Ti2ZnN (Cmcm) / r²SCAN / volume: 12.6 Å³/atom
Ir2RhCu (P4mm) / PET-OMat-S (machine-learned potential) / volume: 13.8 Å³/atom
LiSrB3S6 (Cc) / r²SCAN / volume: 21.1 Å³/atom [experiment: volume 20.75 Å³/atom (diffraction)]
pyrite-type GeN2, -2% [111] uniaxial strain / HSE / volume: 8.3 Å³/atom